Computed values

r2SCAN meta-GGA gives BaY2O4 in Fd-3m (remark: without LO-TO splitting) a highest zone-center phonon of 565 cm⁻¹.
r2SCAN meta-GGA predicts that BaMgGa3 in I-4m2 (remark: without LO-TO splitting) has a highest zone-center phonon of 234 cm⁻¹.
PET-OMAD-S (machine-learned potential) gives In4GaP3Sb2 in R3m (remark: without LO-TO splitting) a highest zone-center phonon of 315 cm⁻¹.
r2SCAN meta-GGA predicts that Ba2Ag2CoO2Se2 in I4/mmm (remark: without LO-TO splitting) has a highest zone-center phonon of 372 cm⁻¹.
r2SCAN meta-GGA predicts that D0a TiCu3 (remark: without LO-TO splitting) has a highest zone-center phonon of 276 cm⁻¹.
HSE06 hybrid DFT predicts that Ti2ZnN MAX phase ((0001) in-plane biaxial strain of +2%) (remark: without LO-TO splitting) has a highest zone-center phonon of 592 cm⁻¹.
PET-OMat-S (machine-learned potential) gives Ge5Si3 in Cm (-2% biaxial strain in the (010) plane) (remark: without LO-TO splitting) a highest zone-center phonon of 410 cm⁻¹.
Stillinger-Weber (force field) predicts that Cd4HgSSe4 in R3m (remark: without LO-TO splitting) has a highest zone-center phonon of 358 cm⁻¹.
DFT (PBEsol) gives rhombohedral barium titanate in R3m (+1% [11-20] uniaxial strain) (remark: without LO-TO splitting) a highest zone-center phonon of 513 cm⁻¹. Experimentally, unstrained BaTiO3 (R3m) has a highest zone-centre phonon of 522 cm⁻¹ (single crystal, Raman scattering).
DFT (PBEsol) gives MoWTi2Si4 in Pmm2 (remark: without LO-TO splitting) a highest zone-center phonon of 426 cm⁻¹.
rVV10 predicts that Ta2MoSe4Te2 in P3m1 (-2.4% [11-20] uniaxial strain) (remark: without LO-TO splitting) has a highest zone-center phonon of 272 cm⁻¹.
DFT (PBEsol) gives TaNb3CN3 in P4mm (remark: without LO-TO splitting) a highest zone-center phonon of 627 cm⁻¹.